First-principles data

* Sr2ZnP2 (I4/mmm): mBJ calculated band gap 1.21 eV
* SnO2 (C2, no. 5), under biaxial strain of +1% in the (001) plane: PBE0@PBE calculated band gap 4.71 eV; vs lab value: unstrained SnO2 (P42/mnm): band gap = 3.6 eV (300 K, optical)
* CuBS2 (Pca21, no. 29): r²SCANh calculated band gap 2.92 eV; vs lab value: CuBS2 (I-42d): optical gap = 3.61 eV (at an unstated temperature, by diffuse reflectance, on a powder)
* Au2BiScO4 (P-3m1, no. 164): WC calculated band gap 1.08 eV
* TlVMo3S8 (R-3m, no. 166): r2SCAN meta-GGA calculated band gap 1.08 eV
* B2AlSb3 (I-4m2, no. 119): HSE06@PBE calculated band gap 0.89 eV
* CaSn2Sb2 (P-3m1, no. 164): HSEsol calculated band gap 0.00 eV
* TlSbO3 (Fd-3m, no. 227): HSE06 hybrid DFT calculated band gap 0.67 eV
* Ag2HgI4 (I-4, no. 82): HSE06+D3 calculated band gap 2.24 eV; vs lab value: Ag2HgI4 (I-4): band gap = 2.45 eV (nanostructure, diffuse reflectance)
* chalcopyrite CuInSe2 (110) (I-42d, no. 122), film 4.1 angstroms in thickness: DFT-LDA calculated band gap 1.32 eV; vs lab value: bulk CuInSe2 (chalcopyrite, I-42d): band gap = 1.02 eV
* CaPdF4 (I4/mcm, no. 140): HSE06 hybrid DFT calculated band gap 3.43 eV
* BN (Fmm2, no. 42), -1% axial strain in the [001] direction: rev-vdW-DF2 calculated band gap 3.42 eV; vs lab value: unstrained BN (hexagonal, P63/mmc): band gap = 5.96 eV (indirect)
* CdZnGa4O8 (F-43m, no. 216): HSE06@PBE calculated band gap 3.60 eV
* Cs2LiScF6 (Fm-3m, no. 225): HSE06 hybrid DFT calculated band gap 9.14 eV
* ZnTiN2 (Pna21): HSE06 hybrid DFT calculated band gap 3.60 eV
* Li2TeI4 (Cmcm, no. 63): HSE06 hybrid DFT calculated band gap 1.59 eV